Calculated properties

compound & space group & theory & remark & B/G ratio & P-wave velocity V$_{P}$ [km/s] & transverse elastic wave velocity v$_{t}$ [km/s] & average elastic wave velocity v$_{m}$ [km/s] & Debye characteristic temperature [K] & minimum lattice thermal conductivity κ$_{min}$ [W/m·K] & experiment \\
\hline
InMnAgTe$_{3}$ & Cm & r2SCAN+rVV10 & - & 3.46 & 3.27 & 1.49 & 1.68 & 157 & 0.34 & - \\
GaIr$_{5}$W$_{4}$ & P4/mmm & r2SCAN & metallic, and in good metals electrons carry most of the heat & 1.85 & 5.33 & 2.99 & 3.32 & 404 & 1.0 & - \\
Sc2Ir5B4 & Fmmm & r2SCAN & metallic, and in good metals electrons carry most of the heat & 2.02 & 5.58 & 3.05 & 3.40 & 429 & 1.2 & - \\
CaAu & Pnma & r2SCAN & metallic, and in good metals electrons carry most of the heat & 2.46 & 3.26 & 1.67 & 1.87 & 190 & 0.43 & - \\
Y3Cu4Sn2Si2 & Immm & r2SCAN & metallic, and in good metals electrons carry most of the heat & 1.50 & 5.38 & 3.19 & 3.54 & 397 & 0.93 & - \\
AuPt$_{2}$Ru & R$\bar{3}$m & r2SCAN & metallic, and in good metals electrons carry most of the heat & 3.39 & 4.24 & 1.95 & 2.20 & 263 & 0.73 & - \\
Ni$_{3}$MoO$_{10}$Te$_{2}$ & P2$_{1}$2$_{1}$2$_{1}$ & r2SCAN+U & - & 1.65 & 4.37 & 2.53 & 2.81 & 347 & 0.91 & - \\
La2Co2O3Se2 & I4/mmm & r2SCAN & - & 2.00 & 4.78 & 2.62 & 2.92 & 338 & 0.84 & - \\
Bi$_{4}$Pd$_{3}$La$_{3}$ & I$\bar{4}$3d & r2SCAN+rVV10 & metallic, and in good metals electrons carry most of the heat & 3.37 & 3.26 & 1.50 & 1.69 & 170 & 0.40 & - \\
IrLi$_{2}$Cl$_{6}$ & R$\bar{3}$ & r2SCAN+rVV10 & - & 1.72 & 3.06 & 1.75 & 1.95 & 212 & 0.49 & - \\
TiNaCsF$_{6}$ & Pbcm & r2SCAN & - & 2.48 & 3.73 & 1.91 & 2.14 & 250 & 0.65 & - \\
BeBrCl & Ima2 & r2SCAN+rVV10 & - & 1.55 & 2.84 & 1.67 & 1.86 & 191 & 0.41 & - \\
Ag$_{5}$Sb & P$\bar{6}$2m & r2SCAN & metallic, and in good metals electrons carry most of the heat & 4.26 & 3.48 & 1.47 & 1.66 & 187 & 0.51 & - \\
Rh$_{6}$Mg$_{5}$As & Immm & r2SCAN & metallic, and in good metals electrons carry most of the heat & 1.79 & 5.60 & 3.17 & 3.52 & 431 & 1.1 & - \\
Al$_{2}$Zn$_{3}$Pd$_{2}$ & C2/m & r2SCAN & metallic, and in good metals electrons carry most of the heat & 2.55 & 5.19 & 2.63 & 2.95 & 364 & 1.0 & - \\
Al & P-62m & r2SCAN & metallic, and in good metals electrons carry most of the heat & 4.43 & 6.38 & 2.66 & 3.01 & 353 & 1.0 & Al (Fm-3m): mean speed of sound 3.42 km/s (Debye average of CRC Handbook measured speeds), Debye temperature 426 K (calorimetric); Al (phase not stated): longitudinal speed of sound 6.42 km/s (rolled, isotropic), transverse speed of sound 3040 m/s (polycrystal, 293 K, isotropic, unbounded solid) \\